Simulation summary

With r2SCAN+DMFT at 600 K with a fixed double counting, paramagnetic, we obtain for La₂FeSn₄ [Amm2, orthorhombic] (double counting: fixed, bands: r2scan, kelvin: 600) a DMFT bandgap Eg in the PM phase of 0.0 eV, a max. long-lived local moment mz (DMFT, PM phase) of 1.57 μB and a largest DMFT instantaneous local moment m_inst along the spin quantisation axis of 2.20 μB.

With r2SCAN+rVV10, we obtain for LiYUS₄ [Imma, orthorhombic] a magnitude of the U spin magnetic moment with spin-orbit coupling of 1.78 μB and a total spin magnetic moment with spin-orbit coupling of 1.90 μB per formula unit.

Calculations on n-type conduction in BiTeO₄ [C2, monoclinic] with HSE06 + SOC yield a (PF/τ)_max (300 K, abs(S) ≥ 100 μV/K) of 6.5 ×10¹⁰ W/(m K² s).

Calculations on marcasite-type RuSb₂ [Pnnm, orthorhombic] with HSE06 + SOC yield an intrinsic carrier conc. (T = 300 K) of 9.4e+14 cm^-3, an intrinsic carrier conc. (T = 600 K) of 4.5e+17 cm^-3 and an intrinsic carrier conc. (T = 900 K) of 5.3e+18 cm^-3.

Calculations on SrAl₂O₄ [P2₁, monoclinic] with HSE06 yield a length of lattice vector b of 8.829 Å and an interaxial angle β of 93.53 degrees. Experiment gives SrAl2O4 (P21) a = 8.444, b = 8.822, c = 5.16 Å (298 K, powder diffraction, on the paper's own axes).

With HSE06, we obtain for NbMoSe₄ [P-6m2, hexagonal] a computed minimum vertical gap between the valence and conduction bands of 0.18 eV.

With r2SCAN, we obtain for Ir₃Ge₇ [Im-3m, cubic] a formation energy per atom of -0.2 eV per atom.

With r2SCAN+rVV10, we obtain for C₅H₄O₃N₂ [Cmc2₁, orthorhombic] a 2p orbital population per C atom (occupied states) of 2.3, an occupied C 2p band centre relative to the VBM of -5.87 eV, a 1s orbital population per H atom (occupied states) of 0.6, an occupied H 1s band centre relative to the VBM of -6.91 eV, a 2p orbital population per O atom (occupied states) of 4.6 and an occupied O 2p band centre relative to the VBM of -2.99 eV.

With LDA, we obtain for Ti₂AlN MAX phase ((0001) biaxial strain, ε = +1%) a computed E_gap of 0.0 eV. Measurements on unstrained Ti2AlN (MAX phase, P63/mmc) find a band gap of 0 eV (a metal, no gap).

Calculations on a Hᵢ center in LiTaO₂ [P6₃/mmc, hexagonal] with HSE06 yield a transition level ε(-/+) measured from the VBM of 1.81 eV and a transition level ε(-/+) measured down from the CBM of 0.89 eV.

Calculations on ordered InAs₀.₈Sb₀.₂ [I-4m2, tetragonal] (under uniaxial strain of +1.6% in the [001] direction) with HISS+SOC yield a computed smallest valence-to-conduction band gap at the same k-point of 0.343 eV, a strain-induced change in total energy of 1.444 meV/atom and a σ (uniaxial, tension positive) of 1.010 GPa.

Calculations on Co₄Pt₃ [I4/mmm, tetragonal] with r2SCAN yield a spontaneous magnetization of 1.14 T and a Fermi-level spin polarization of -59 %.

Calculations on RbVP2O7 [P21/c] with r2SCAN+U yield an electron density-of-states effective mass of 5.9 m_0, an effective conduction band density of states (300 K) of 3.6e+20 cm^-3, a spacing of the two lowest conduction bands in the spin channel of the CBM of 0.00 eV, an E_CBM(opposite spin) − E_CBM of 1.28 eV, a hole mass of 33 m_0 and a density-of-states mass md* for holes of 13 m_0.

With optB88-vdW, we obtain for rock-salt LaP a volume per atom of 28 A^3/atom. When it is measured, the volume is 27.34 Å³/atom (diffraction).

Calculations on In₆MoO₁₂ [R-3, rhombohedral] with r2SCAN yield an abs(CQ) for Mo of 1.72 MHz and a highest ν_NQR(Mo) of 0.517 MHz.

Calculations on NiAgAu [P4/nmm, tetragonal] with r2SCAN yield an unscreened free-electron (Drude) plasma energy of 6.64 eV, a lowest principal unscreened plasma frequency of 6.48 eV, a −ε′/ε″ (633 nm) of 1.0, a percentage of solar radiation absorbed by an opaque slab of 28 %, a luminous transmittance T_lum for a 10 nm thin film of 32 % and a width of the hyperbolic region of 0.00 eV.